Simulation summary

crystal, space group, case, method, remark, result, expt.
FeCoF6, R-3, -, HISS, -, highest spin moment of any atom 4.305 Bohr magnetons, -
Ni-diopside (NiCaSi2O6), -, "(010) surface, terminated by half a plane of O over Ca", r²SCAN+U, -, outward relaxation of surface O atoms relative to the slab center -0.02 Å, -
Rb8O3Cl2, C2/m, -, r²SCAN+rVV10, -, calculated Eg (direct) 1.03 eV, -
HfSH2, Pmn21, -, DFT-r2SCAN, -, lowest optical-branch frequency at the BZ center (negative for an imaginary mode) 95.99 1/cm, -
I-43d Y2C3(110) on F-43m GaAs(110), -, -, r²SCAN+rVV10 with HSE06 band edges, this method failed a lab check: a barrier's change between two metals on one substrate, electron injection barrier 0.614 eV; hole injection barrier 0.692 eV, -
Y5Sb3, P63/mcm, -, DFT-r2SCAN, -, formation energy per atom -1.09 eV atom⁻¹, "formation enthalpy = -888.4 kJ/mol (powder, high-temperature direct synthesis calorimetry)"
InScMgBr6, P312, -, r²SCAN+rVV10, -, minimum scandium–bromine bond distance d_min 2.65 Å; minimum magnesium–bromine bond distance d_min 2.67 Å; minimum indium–bromine bond distance d_min 3.22 Å, -
Ag2CaP4O12, P4/nbm, -, DFT-r2SCAN, -, C11 117 GPa; C12 76.7 GPa; C13 56.8 GPa; C33 131 GPa; C44 25.2 GPa; C66 54.3 GPa, -